DFT results

Within r²SCAN with HSE06 band edges, the In_Cd defect in AgCuCdSiS4 (I-4) (growth conditions giving the lowest defect formation energy) is found to have a formation energy with Fermi level at valence band top (charge +1) of -0.49 eV and a formation energy with Fermi level at valence band top (charge -1) of 2.82 eV. Within r2SCAN meta-GGA, diyttrium trisulfate (Y2(SO4)3) (Pbcn) is found to have a formation energy of -2.32 eV/atom. Measurements on Y2(SO4)3 (phase not stated) find a formation enthalpy of -3952 kJ/mol, or -2.409 eV/atom (298 K). Within MS2, H8N2ClF (F-43m) (P = 2.5 GPa) is found to have a computed smallest direct gap of 6.240 eV. Within r2SCAN meta-GGA, TlRuCrO6 (P-31c) is found to have a density of 7.144 g/cm³, a mean distance to the nearest neighbour of 1.960 Å, a lattice constant a of 5.086 Å and a lattice constant c of 9.408 Å. Within r²SCAN+rVV10, rhombohedral NaLuS2(10-14) grown on rhombohedral CdCN2(01-12) is found to have a work of separation of 0.700 J/m², a shortest distance across of 2.36 Å and an interface dipole of 0.349 eV. The (110) surface plane of PdAgZnIn (F-43m) (thickness t = 9.0 Å) was studied in GGA-PBEsol, where its density of states within about 0.2 eV of the Fermi level equals 0.345 states/eV per atom. GaAl3Sb4 (Pmn2_1) was studied in HSE06+D3, where its volume equals 28.0 Å³/atom. F on O's site in H-type La2Si2O7 (P-1) (site 2i at 0.06 0.98 0.15) was studied in HSE06 hybrid DFT (remark: further charges may be stable), where its transition level above valence band (+1/-1) equals 5.09 eV and its transition level below conduction band (+1/-1) equals 1.79 eV. Within r2SCAN meta-GGA, HoNiP (P6_3/mmc) (remark: metallic, and in good metals electrons carry most of the heat) is found to have an electronic thermal conductivity by Wiedemann Franz at 300 K of 25 W/(m K), a bulk over shear modulus of 1.96, a longitudinal sound speed of 5.18 km/s, a transverse sound speed of 2.85 km/s, a mean sound speed of 3.18 km/s, a Debye temperature of 372 K and a minimum lattice thermal conductivity of 0.94 W/(m K). Y3RhPd2InSn2 (Amm2) was studied in r2SCAN meta-GGA, where its elastic constant (C44) equals 45.8 GPa, its elastic constant (C55) equals 53.9 GPa and its elastic constant (C66) equals 54.8 GPa. Li2MnSnSe4 (Pc) was studied in PBEsol+U, on the structure from r²SCAN, where its electronic permittivity equals 5.77. AgCd2WO6 (C2/m) was studied in r2SCAN meta-GGA, where its mean electron effective mass equals 3.90 m_e. Within r²SCAN with HSE06 band edges, the N_P defect in cobalt triphosphide (CoP3) (Im-3) (growth conditions giving the lowest defect formation energy) is found to have a formation energy with Fermi level in mid gap of 2.71 eV. The W_In-V_In associate in c-diindium trioxide was studied in PBE0 (remark: the host may rearrange around W_In–v_In(+3)), where its binding energy (positive if they attract) (W_In(+3) + v_In(0) → W_In–v_In(+3)) equals 1.30 eV. Within DD-r²SCANH with spin-orbit coupling, dilanthanum trisulfide (La2S3) (Pnma) is found to have a computed band gap of 2.02 eV. In experiments on La2S3 (phase not stated), the band gap is 2.91 eV. ZrMo2O8 (C2/c) was studied in r²SCAN, without spin-orbit coupling, over all directions, where its mean electron effective mass equals 1.96 m_e. MoRu2 (C2/m) was studied in OFR2, where its density equals 11.74 g/cm³ and its states at Fermi level equals 0.79 per eV per atom. Within r2SCAN meta-GGA, KBi(IO3)3(OH) (P-1) is found to have an energy above hull of 11 meV/atom, a cohesive energy of 3.12 eV/atom, a density of 5.27 g/cm³ and a formation energy with spin-orbit coupling of -0.719 eV/atom. The Al_Mg defect in AgMg2InSe4 (Cm) (Wyck. 2a, frac. coords. 0.74 0 0.09, most defect-favoring growth limit) was studied in r²SCAN+rVV10 with HSE06 band edges, where its formation energy with Fermi level in mid gap equals 0.18 eV. Within PET-OMAD-S (machine-learned potential), MgRuPdIn (F-43m) ((111) plane strained biaxially by -2.4%, remaining dimensions unchanged) is found to have a lowest optical phonon at the zone centre (negative if imaginary) of 164.9 cm⁻¹. Within GGA-PBEsol, GaAl4P4As (I-4) is found to have a formation energy of -0.51 eV/atom. Within r²SCAN+rVV10, CuAl5TeS7 (P-3m1) is found to have a density of 3.15 g/cm³, an energy above competing phases of 38 meV/atom and a cohesive energy of 4.41 eV/atom. The neutral Ti_Y defect in Mg6YTi (P4/mmm) (periodic cell with 32 atoms) was studied in PBEsol+DMFT, where its largest lasting moment of a d shell in the paramagnet equals 2.161 μB and its largest instantaneous moment of a d shell equals 2.594 μB. HfCoNiCu (Pmmm) was studied in r2SCAN meta-GGA, where its volume equals 12.8 Å³/atom. CsBr2F11 (I4/mcm) was studied in r²SCAN shifted to the HSE06 gap, where its onset of direct absorption at 1 per μm equals 4.44 eV, its computed onset above band gap equals 0.01 eV, its onset of direct absorption at 10 per μm equals 4.47 eV, its direct absorption at 589 nm equals 0.00 per μm and its efficiency of an ideal solar cell 0.5 μm thick by direct absorption equals 0.0 %. Within r2SCAN meta-GGA, FeTeS (Pmn2_1) is found to have an isochoric specific heat at 298 K of 0.310 J/(g K). Y8As4Se3 (C2/m) was studied in r²SCAN+rVV10, where its states at the Fermi level per eV per atom of its element (Y 4d) equals 0.71, its states at the Fermi level per eV per atom of its element (As 4s) equals 0.003, its states at the Fermi level per eV per atom of its element (As 4p) equals 0.082 and its states at the Fermi level per eV per atom of its element (Se 4p) equals 0.073. CeIr2B2C (I4/mmm) was studied in r2SCAN meta-GGA, where its volume equals 12.7 Å³/atom. When it is measured, the volume is 12.79 Å³/atom (diffraction). Within r2SCAN meta-GGA, Y2TiNbSi2 (P-4m2) is found to have a states at the Fermi level per eV per atom of its element (Y 4d) of 0.53, a states at the Fermi level per eV per atom of its element (Ti 3d) of 0.87, a states at the Fermi level per eV per atom of its element (Nb 4d) of 0.80 and a states at the Fermi level per eV per atom of its element (Si 3p) of 0.11. Within r2SCAN meta-GGA, Zr2InCSb (R3m) is found to have an energy above competing phases of 94 meV/atom and a states at Fermi level of 0.39 per eV per atom. Within r2SCAN meta-GGA, AgAu4Sn (F-43m) is found to have a density of states within about 0.2 eV of the Fermi level of 0.521 states/eV per atom. Within r²SCAN+U, tavorite iron(III) sulfate fluoride (P-1) is found to have a bulk over shear modulus of 1.61, a longitudinal sound speed of 5.52 km/s, a transverse sound speed of 3.22 km/s, a mean sound speed of 3.57 km/s, a Debye temperature of 462 K and a minimum lattice thermal conductivity of 1.3 W/(m K).